Simulation summary

Calculations on SiC2N6H12F6 in C2/m with r²SCAN+D4 yield a ΔE_f of -1.2 eV per atom. With r2SCAN, we obtain for ordered Mo0.5W0.5Ge2 in F222, orthorhombic a ΔE_f of 0.1 eV per atom. With r2SCAN, we obtain for VFeAl12 in Amm2 a ΔE_f of -0.1 eV per atom. With r2SCAN, we obtain for Nb7Au in P4/mmm, tetragonal a ΔE_f of -0.1 eV per atom. Calculations on Ta3Ru3GeSi2 in P-62m with LAK (remark: doubtful: it includes the strain energy of another functional's geometry) yield a ΔE_f of -0.6 eV per atom. With LDA, we obtain for LaYGaGe in Amm2, orthorhombic a ΔE_f of -0.8 eV per atom. Calculations on Ga7Al2 in P-31m with r2SCAN yield a ΔE_f of 0.1 eV per atom. Calculations on Hf2TaCN in R3m, rhombohedral with optB86b-vdW (remark: doubtful: it includes the strain energy of another functional's geometry) yield a ΔE_f of -1.1 eV per atom. With r²SCAN+rVV10, we obtain for Li2B2S5 in C2/c, monoclinic a ΔE_f of -0.8 eV per atom. Calculations on MgZnAl2 in I-4m2 with r2SCAN yield a ΔE_f of 0.0 eV per atom. With LAK, we obtain for RbScS2 in P63/mmc (remark: doubtful: it includes the strain energy of another functional's geometry) a ΔE_f of -2.0 eV per atom. Calculations on Gd6Al2GeS14 in P3, trigonal with r2SCAN yield a ΔE_f of -1.9 eV per atom. Calculations on lanthanum oxysulfate (La2O2(SO4)) in C2/c, monoclinic with r²SCAN+D3 yield a ΔE_f of -3.0 eV per atom. Calculations on Co9Al in P4/m, tetragonal with r2SCAN yield a ΔE_f of -0.1 eV per atom. With LAK, we obtain for Cd2SnPbP4 in I-4, tetragonal a ΔE_f of -0.1 eV per atom. Calculations on SmCu2O4 in C2/c, monoclinic with r2SCAN yield a ΔE_f of -1.9 eV per atom. With SevenNet-l3i5 (machine-learned potential), we obtain for TlAsF4 in C2, monoclinic a ΔE_f of -2.1 eV per atom. Calculations on LaAl2N3 in Cmc21 with r²SCAN+rVV10 yield a ΔE_f of -1.6 eV per atom. With r²SCAN+rVV10, we obtain for Ca2Zn3Ge in P-6m2, hexagonal a ΔE_f of -0.4 eV per atom. With r2SCAN, we obtain for Er5Rh2O12 in C2/m a ΔE_f of -2.9 eV per atom. With RPA@PBEsol, we obtain for ZrRuCoGa in F-43m, cubic (remark: doubtful: it includes the strain energy of another functional's geometry) a ΔE_f of -0.5 eV per atom. With r²SCAN+rVV10, we obtain for Rb2CuFeSe4 in Fddd, orthorhombic a ΔE_f of -0.8 eV per atom. With HSE06+D3, we obtain for HgIn4As4Se in R3m a ΔE_f of -0.3 eV per atom. With r2SCAN, we obtain for Bi3TcO7 in P21, monoclinic a ΔE_f of -1.4 eV per atom. With r2SCAN, we obtain for Sc5Tc2C7 in Cmmm a ΔE_f of -0.6 eV per atom. With vdW-DF3-opt2, we obtain for cubic silicon diarsenide a ΔE_f of 0.0 eV per atom. Experiment gives SiAs2 (Pbam) a formation enthalpy of -11.1 kJ/mol, or -0.03835 eV/atom (298 K, direct synthesis drop calorimetry). With PET-OMat-S (machine-learned potential), we obtain for MgBeSe2 in I-42d a ΔE_f of -1.0 eV per atom. Calculations on Ba3Eu2MoO9 in C2/m, monoclinic with r2SCAN yield a ΔE_f of -2.9 eV per atom. With PBEsol, we obtain for MgPb2SSe2 in P-3m1, trigonal a ΔE_f of -0.8 eV per atom. Calculations on Nb2V3N5 in P-6m2, hexagonal with PET-OMat-S (machine-learned potential) yield a ΔE_f of -1.1 eV per atom. Calculations on Ni2Rh2O5 in C2/c, monoclinic with r²SCAN+U yield a ΔE_f of -1.0 eV per atom. Calculations on Nb3SiTe6 in Pnma, orthorhombic with r²SCAN+rVV10 yield a ΔE_f of -0.6 eV per atom.